Simulation summary

| Compound | Symmetry | Case | Method | Remark | Highest Γ-point phonon frequency [cm^-1] | experimental value |
|---|---|---|---|---|---|---|
| TlLuSe2 | R-3m | - | r²SCAN | without LO-TO splitting | 169 | - |
| trigonal TaNbC2 | P-3m1, no. 164 | - | PET-OMAD-S (machine-learned potential) | without LO-TO splitting | 657 | - |
| tetragonal SrCaTi2O6 | I-42m, no. 121 | (001)-plane biaxial strain: -3.6% | r²SCAN | without LO-TO splitting | 874 | - |
| cubic NaTl2InF6 | Fm-3m, no. 225 | - | HSE | without LO-TO splitting | 499 | - |
| trigonal bismuth oxysulfide | P-3m1, no. 164 | - | PET-OMAD-S (machine-learned potential) | without LO-TO splitting | 382 | - |
| YNi2 | Fd-3m | - | GGA-PBEsol | without LO-TO splitting | 264 | - |
| SbBO3 | P21/c | - | GGA-PBEsol | without LO-TO splitting | 1364 | - |
| B1 hafnium nitride | - | - | GGA-PBE | without LO-TO splitting | 497 | - |
| B2 TiRu | - | under an applied pressure of 9 GPa | GGA-PBEsol | without LO-TO splitting | 251 | - |
| cubic LiMgAgSn | F-43m, no. 216 | - | GGA-PBEsol | without LO-TO splitting | 305 | - |
| cubic double perovskite barium magnesium tungstate | - | - | GGA-PBEsol | without LO-TO splitting | 807 | highest zone-centre phonon = 817 cm⁻¹ (ordered perovskite, nu1 mode of WO6 octahedron, Raman) |
| hexagonal NbSiC2 | P63mc, no. 186 | - | GGA-PBEsol | without LO-TO splitting | 707 | - |
| nickeline (NiAs) | P63/mmc | -1.5% uniaxial strain along [0001] | GGA-PBEsol | without LO-TO splitting | 320 | - |
| rock-salt HfC | Fm-3m | at 12 GPa | GGA-PBEsol | without LO-TO splitting | 494 | - |
| TlCaF3 | Pm-3m | - | HSE | without LO-TO splitting | 390 | - |
| tetragonal VZr2N3 | I4/mmm, no. 139 | - | GGA-PBEsol | not the ground state; without LO-TO splitting | 661 | - |
| tetragonal lithium zinc thiophosphate | I-4, no. 82 | - | GGA-PBEsol | without LO-TO splitting | 543 | - |
| tetragonal Ta2RhAl5 | P4/mmm, no. 123 | - | GGA-PBEsol | without LO-TO splitting | 344 | - |
| L12 YPt3 | Pm-3m | +1% biaxial strain in the (001) plane | r²SCAN | without LO-TO splitting | 195 | - |
| monoclinic In2(CN2)3 | C2/m, no. 12 | - | r2SCAN+rVV10 | without LO-TO splitting | 2109 | - |
| rhombohedral ZrTiN2 | R-3m, no. 166 | - | PET-OMAD-S (machine-learned potential) | without LO-TO splitting | 536 | - |
| CaYGeH | P-6m2 | - | LDA | without LO-TO splitting | 1283 | - |
| KBH4 | P63mc | - | r²SCAN | without LO-TO splitting | 2412 | KBH4 (rock salt type, face-centred cubic, Fm-3m): highest zone-centre phonon = 2305 cm⁻¹ (powder, Raman spectroscopy) |
| MgBeSe2 | P3m1 | - | GGA-PBEsol | without LO-TO splitting | 508 | - |